First-principles data

| Formula | Symmetry | System | Theory | Remark | Result | measured |
|---|---|---|---|---|---|---|
| Ca2CdN2 | I4/mmm | - | r²SCAN | - | density ρ 4.28 g/cm^3; energy relative to competing phases 4 meV atom⁻¹; crystal binding energy relative to isolated atoms 3.65 eV per atom | - |
| cubic aluminum antimonide | - | gap: HSE06, wavelength: 589, thickness: 500 | r²SCAN+rVV10 with independent particles and HSE06's gap, where absorption reaches 1 per μm | by direct transitions alone, 0.61 eV above the indirect gap | absorption onset (α = 1 μm⁻¹) 2.37 eV | - |
| fluorite-type platinum dialuminide | No. 225 | +1.5% (110) biaxial strain | GGA-PBEsol | doubtful | ΔE vs. the undeformed cell 4.223 meV atom⁻¹ | - |
| GaAs, doped with 10^16.5 cm⁻³ Mg and 10^15 cm⁻³ O, grown at 800 °C with anion share 0.05 | - | - | HSE (33% exact exchange) defect energies with PBEsol corrections in mass action | - | log₁₀ of the hole density in cm⁻³ 16.49; log10 of the compensating charge density in cm⁻³ 14.23 | - |
| CsTiF4 | Pmna | - | r²SCAN+U | - | density ρ 4.03 g/cm^3; energy relative to competing phases 10 meV atom⁻¹ | - |
| YPd₃B₂ | No. 191 | - | GGA-PBE | - | magnetisation μ0M 0.00 T; magnitude of the spin polarization at the Fermi level 0.0 % | - |
| AgP₃H₆ | No. 24 | start: HSE06 | G0W0 from HSE06 | - | smallest direct quasiparticle gap from G0W0 on top of HSE06 3.84 eV; difference between the lowest direct and fundamental band gaps (E_dir − Eg) from G₀W₀ on top of HSE06 0.17 eV | - |
| HfNbN | No. 129 | using the TaNbN cell parameters | r²SCAN | - | ρ × λ parallel to the c axis 17.01 10⁻¹⁶ Ω m² | - |
| SbFeO₃ | No. 161 | - | r²SCAN | - | computed bandgap 1.91 eV | - |
| K₂AgAsSe₄ | No. 121 | - | an optimally tuned hybrid (PBE-based, with a spin-orbit correction) | - | computed Eg^dir − Eg (optimally tuned hybrid) 0.02 eV | - |
| TiN (2 nm) with Mg at the Σ5(210) GBs | - | - | PBE with saddles | - | log₁₀ of the time to failure in hours 5.13; solution energy of copper 0.913 eV; Cu migration barrier 1.04 eV; boundary energy σGB 1.54 J/m2 | - |
| NbNiB | No. 62 | - | a learned potential, quasi-harmonic to first order, on a structure that the potential relaxed and DFT didn't | - | mean linear thermal expansivity at room temperature calculated with a machine-learned force field (MLFF) 6.6 ×10⁻⁶ K⁻¹; mean αL (ML potential, 300–1000 K) 7.7 ×10⁻⁶ K⁻¹; MLIP-predicted mode-averaged Gruneisen parameter at room temperature 1.69; thermal pressure coefficient at room temperature from a machine-learning potential 5.20 MPa/K; axial thermal expansivity along a at room temperature using a machine-learned force field 8.0 ×10⁻⁶ K⁻¹; linear thermal expansion coefficient along the b axis at room temperature from a machine-learned potential 3.7 ×10⁻⁶ K⁻¹ | - |
| Ta2Si | I4/mcm | - | GGA-PBE | - | density ρ 13.29 g/cm^3; energy relative to competing phases -2 meV atom⁻¹; crystal binding energy relative to isolated atoms 7.50 eV per atom; density of states at the Fermi level 0.52 per eV per atom | density = 13.54 g/cm³ (tetragonal, theoretical density) |
| NaW₂O₆ | No. 225 | - | r²SCAN | - | V/N 12.5 A^3/atom | - |
| MnBe₂P₂ | No. 72 | - | r²SCAN+rVV10 | - | max. atomic moment 3.79 Bohr magnetons; magnetisation μ0M 0.00 T; energetic preference for ferromagnetism over the lowest-lying alternative ordering -293 meV per magnetic atom | - |
| CsCuF₄ | No. 127 | - | r²SCAN | - | density ρ 4.81 g/cm^3; crystal binding energy relative to isolated atoms 3.52 eV per atom | - |
| SrCaAuIn₇ | No. 99 | - | r²SCAN | - | density ρ 6.93 g/cm^3; energy relative to competing phases 29 meV atom⁻¹; crystal binding energy relative to isolated atoms 2.85 eV per atom; density of states at the Fermi level 0.21 per eV per atom | - |
| TlCu7Se4 | Cm | - | r²SCAN | - | magnetization M 0.00 μ_B/atom | - |
| Mg2TaN3 | C2/c | - | r²SCAN | - | density ρ 6.14 g/cm^3; crystal binding energy relative to isolated atoms 5.61 eV per atom | - |
| WRe | No. 221 | - | GGA-PBEsol | - | resistivity ρ at 300 K 22.3 μΩ-cm | - |
| Ba3SnN | Pm-3m | - | r²SCAN | - | RMS Fermi velocity vF,rms 2.83 10⁵ m/s | - |
| La₂ScAlO₆ | No. 87 | - | GGA-PBEsol | - | directionally averaged hole effective mass (harmonic mean) 0.956 m0 | - |
| HgTaS₂ | No. 166 | - | r²SCAN+rVV10 | - | spectral bandwidth of optical hyperbolicity 0.03 eV; chroma 10; lightness in CIE L*a*b* colour space 70; a* (+ red, − green) 5; CIELAB b* 8; minimum principal-axis plasma energy ħω_p,min 2.12 eV | - |
| half-Heusler TaCoSn | No. 216 | - | GGA-PBEsol | - | elastic stiffness coefficient c44 81.18 GPa; isotropic Poisson ratio (VRH) 0.282; longitudinal sound speed in the polycrystalline material 5.120 km s⁻¹; transverse acoustic velocity vT in polycrystalline form 2.821 km s⁻¹; Debye temperature derived from elastic moduli 363.8 K | - |
| zinc-blende SiGe | F-43m | - | WC | - | directionally averaged hole effective mass (harmonic mean) 0.146 m0 | - |
| cubic Rb₂KInF₆ | - | - | PBE0 | - | ΔEf -2.85 eV per atom | - |
| Rh₂NbAl | No. 225 | - | GGA-PBE | - | V/N 15.2 A^3/atom | - |
| RbBaPaZrO₆ | No. 129 | - | HSE | - | computed Eg^dir 4.53 eV | - |
| Yb₂CdSb₂ | No. 36 | - | r²SCAN+rVV10 | - | V/N 27.7 A^3/atom | volume = 28.87 Å³/atom (120 K, diffraction) |
| ilmenite-type sodium niobate | - | - | GGA-PBEsol | - | bulk elastic modulus 83 GPa | NaNbO3 (Pbcm): bulk modulus = 157.5 GPa (298 K) |
| anatase TiO2 | I41/amd | - | GGA-PBEsol | - | fully quasi-harmonic average linear thermal expansivity at room temperature using the PBEsol functional 6.1 ×10⁻⁶ K⁻¹; degree of compensation of positive thermal expansion by NTE modes at room temperature, calculated with PBEsol 12 %; axial CTE spread (three axes, 300 K, PBEsol) 3.0 ×10⁻⁶ K⁻¹ | linear thermal expansion coefficient = 10.2 10⁻⁶/K (anatase, polycrystal) |
| defect chalcopyrite zinc gallium telluride | - | - | r²SCAN | - | electron band mass 0.35 m0 | - |